Simulation summary

Formula	Symmetry	Case	Functional	Remark	Result	experiment
Y₂MnFeO₆ (yttrium manganese iron oxide)	No. 14	-	r2SCAN+U	-	maximum altermagnetic spin splitting 0.33 eV; altermagnetic (AM) stabilisation energy ΔE = min(E_non-AM) − min(E_AM) 1.1 meV per magnetic atom	-
alpha-NaFeO2-type KBiSe₂	-	start: r²SCAN	G₀W₀@r2SCAN	-	lowest direct QP gap from one-shot GW starting from r2SCAN 2.33 eV; offset of the smallest direct gap above the band gap in G0W0 starting from r2SCAN 0.37 eV	KBiSe2 (alloy, Fm-3m): band gap = 0.84 eV (diffuse reflectance)
Th₂V₄O₁₃ (thorium vanadium oxide)	No. 139	-	r2SCAN	the magnetic order is undecided	net spin moment 0.09 μB per atom	-
Al2PAs	R3m	-	GFN1-xTB (tight binding)	-	bulk modulus K 68 GPa	-
LiMn3O6	Pnnm	-	r2SCAN+U	-	calculated electronic band gap 0.00 eV	-
Tl2Ag2ZrTe4	C222	-	r2SCAN+rVV10	-	ΔH_f -0.48 eV/atom	-
CoF₃ (cobalt fluoride)	No. 15	-	r2SCAN+U	-	maximum altermagnetic spin splitting 0.26 eV; mean altermagnetic band splitting 0.056 eV; altermagnetic (AM) stabilisation energy ΔE = min(E_non-AM) − min(E_AM) 29.4 meV per magnetic atom	-
Pd-In-Sn compound PdIn₂Sn₂	No. 100	-	r2SCAN	-	solar absorptance of a flat surface 26 %; −ε′/ε″ (532 nm) 0.92; R(532 nm) 74 %; visible light transmittance of a film 10 nm thick 15 %	-
antiperovskite Sc₃InB	-	-	PBE	-	net spin moment 0.00 μB per atom	-
CaAlBO₄	No. 82	-	HSE06	-	V/N 11.1 Å³/atom	CaAlBO4 (Ccc2): volume = 12.89 Å³/atom (diffraction)
NbSiAs	P4/nmm	+2% biaxial strain in the (001) plane, other dimensions held	PBEsol	-	D(E) averaged from about 0.2 eV below to about 0.2 eV above E_F 0.256 states/eV per atom; Drude plasma energy ħω_p averaged over directions 1.969 eV; ab-plane unscreened plasma frequency 1.983 eV; intraband plasma energy for polarisation parallel to the c axis 1.939 eV; orientation-averaged ρλ product 54.97 10⁻¹⁶ Ω m²; basal-plane resistivity scaling figure of merit (ρ_0λ) 52.87 10⁻¹⁶ Ω m²	-
CsKHfO3	Cmcm	-	r2SCAN	-	mass density 5.53 g cm⁻³; signed distance to the hull of all other phases (positive above) -15 meV per atom; cohesive energy 5.46 eV/atom	-
Sr₇V₂H₂O₉	No. 71	double counting: following, kelvin: 600	PBEsol+DMFT at 600 K, paramagnetic	-	paramagnetic DMFT band gap 0.0 eV; largest PM-state long-lived site magnetic moment along one axis calculated with DMFT 1.9 Bohr magnetons; maximum root-mean-square z component of the instantaneous local moment in DMFT 2.20 Bohr magnetons	-
Cs₂KYCl₆ (cesium potassium yttrium chloride)	No. 225	-	r2SCAN+rVV10	-	ΔH_f -2.54 eV/atom	-
Au-Cu-Al compound AuCuAl	No. 216	-	r2SCAN	without LO-TO splitting	highest optical phonon frequency at Γ 244 1/cm	-
MnFe2Se4	I222	-	r2SCAN	-	calculated minimum direct band gap 0.99 eV	-
AlCu	R-3m	-	PBE	-	basal-plane resistivity scaling figure of merit (ρ_0λ) 6.699 10⁻¹⁶ Ω m²; c-axis resistivity–mean free path product 10.27 10⁻¹⁶ Ω m²	-
alpha-LiAlO₂	-	-4.5% [0001] uniaxial strain, lateral dimensions fixed	rigid-ion Morse (force field)	-	lowest optical phonon frequency at Γ (imaginary shown as negative) 355.7 1/cm	-
ScGaN2	R-3m	-	LDA	-	elastic stiffness c33 456.9 GPa; elastic stiffness c44 107.5 GPa; Poisson's ratio ν_H in the Hill approximation 0.270; polycrystalline longitudinal sound velocity 8.479 km s⁻¹; transverse acoustic velocity v_T in polycrystalline form 4.762 km s⁻¹; Debye temperature (elastic) 731.1 K	-
diamond-like BC₅	No. 156	-	PBE	-	net spin moment 0.00 μB per atom	-
SrPd₅P₃ (strontium palladium phosphide)	No. 63	-	a learned potential, quasi-harmonic to first order, on a structure that the potential relaxed and DFT didn't	-	direction-averaged linear CTE at 300 K (MLIP) 12.1 ×10⁻⁶ K⁻¹; MLIP-predicted mean CLTE, 300 K to 1000 K 12.7 ×10⁻⁶ K⁻¹; thermodynamic Grüneisen parameter at 300 K computed with a machine-learned interatomic potential 2.15; thermal pressure coefficient at 300 K from a machine-learning potential 4.97 MPa/K; linear thermal expansion coefficient along the a axis at 300 K from a machine-learning potential 17.1 ×10⁻⁶ K⁻¹; α_b (300 K, MLIP) 11.9 ×10⁻⁶ K⁻¹	-
GaAl2P2Sb	Cm	-	LDA+SOC	-	calculated smallest direct gap 0.725 eV	-
K3CrAs2	Ibam	-	r2SCAN	-	V/N 31.6 Å³/atom	-
Rh-Pt-Ni-Al compound RhPtNiAl₃	No. 99	-	SevenNet-l3i5 (machine-learned potential)	-	elastic stiffness c44 63.73 GPa; Poisson's ratio ν_H in the Hill approximation 0.423; polycrystalline longitudinal sound velocity 4.992 km s⁻¹; transverse acoustic velocity v_T in polycrystalline form 1.822 km s⁻¹; Debye temperature (elastic) 258.4 K	-